Formula & Symmetry & System & Theory & Remark & Result & experiment \\
\hline
Be$_2$SeS & No. 122 & point defect $\mathrm{Li_{Be}}$ & r2SCAN with HSE06 band edges & further charges may be stable & no. of unpaired e⁻ (charge 0) 1; no. of unpaired e⁻ (charge -1) 0.00 & - \\
CuSiO$_3$ (copper metasilicate) & No. 51 & -1.5% uniaxial deformation along [010] & LC-ωPBE & not the ground state & calculated bandgap 8.97 eV & unstrained CuSiO3 (dehydrated dioptase, R-3): band gap 3.52 eV (powder, 300 K, UV-VIS reflectance) \\
LaTaNbIr$_2$ & No. 119 & - & r²SCAN & - & 400–700 nm absorption cross section per volume of a sphere in water in the small-particle limit 14 μm²/μm³; 700–1350 nm absorption cross section per volume of a sphere in water in the small-particle limit 5.9 μm²/μm³ & - \\
CrRh$_3$ & No. 221 & - & SCAN & - & density of states N(E) averaged over approximately E$_F$ ± 0.2 eV 0.980 states/eV per atom; ⟨v$_F$⟩ 4.818 10⁵ m/s; DOS spin polarization near E$_F$ 23.55 %; maximum spin magnetic moment on a single atom 2.847 μ_B & - \\
ZrGa$_6$ & No. 225 & - & PET-MAD-S 1.6 (machine-learned potential) & - & lowest optical-branch frequency at the BZ center (negative for an imaginary mode) 54.55 1/cm & - \\
Ca$_2$GeBr$_6$ & No. 162 & temp. 300 K & r2SCAN+rVV10 & - & median group velocity of heat-carrying phonons along the direction of highest thermal conductivity 1.4 km s⁻¹; median lifetime of the phonons responsible for heat conduction along the easiest heat-flow direction 6.7 ps & - \\
monoclinic Cu$_2$SiS$_3$ & No. 9 & - & r2SCAN + SOC & The undoped crystal's own electrons and holes change the coefficient by 10 μV/K or more up to 10¹⁹ per cm³ at 900 K, and the second set's often at heavier doping and lower temperature too. Those values hang on the gap, and on giving electrons and holes the same relaxation time. r2SCAN usually makes a gap too narrow. HSE06 gives these bands a gap of 1.75 eV & intrinsic conductivity per unit relaxation time (σ/τ) along the best-conducting principal axis at T = 600 K 0.0013 ×10¹⁸ per Ω m s; intrinsic conductivity per unit relaxation time (σ/τ) along the best-conducting principal axis at T = 900 K 0.059 ×10¹⁸ per Ω m s; second-highest principal conductivity over scattering time at 600 K without doping 0.00030 ×10¹⁸ per Ω m s; second-highest principal conductivity over scattering time at 900 K without doping 0.014 ×10¹⁸ per Ω m s; smallest eigenvalue of the σ/τ tensor at zero doping and 600 K 0.00027 ×10¹⁸ per Ω m s; smallest eigenvalue of the σ/τ tensor at zero doping and 900 K 0.011 ×10¹⁸ per Ω m s & - \\
Hf$_5$Zr & No. 189 & - & r²SCAN & - & PDOS(E$_F$) of hafnium 5d orbitals per eV per atom of Hf 0.56; PDOS(E$_F$) of zirconium 4d orbitals per eV per atom of Zr 0.63 & - \\
M'-YTaO4 & P2/c & (010) surface, ending in 2 O over Y, from the bulk band edges & r²SCAN & - & surface ionization energy 7.88 eV & - \\
GaAlSeS & - & two-dimensional crystal, 180°-twisted bilayer, Se-on-Se stacking & LDA & - & interlayer binding energy of the bilayer 0.160 J/m^2 & - \\
CaAu$_2$GaAl & No. 119 & (100) surface, film 6.2 angstroms in thickness & AM05 & - & density of states N(E) averaged over approximately E$_F$ ± 0.2 eV 0.468 states/eV per atom & - \\
Hf5Ge3B & P63/mcm & - & r²SCAN & - & minimum Hf–B interatomic distance 2.38 angstrom; minimum Hf–Ge interatomic distance 2.78 angstrom; shortest Hf–Hf distance 2.79 angstrom & - \\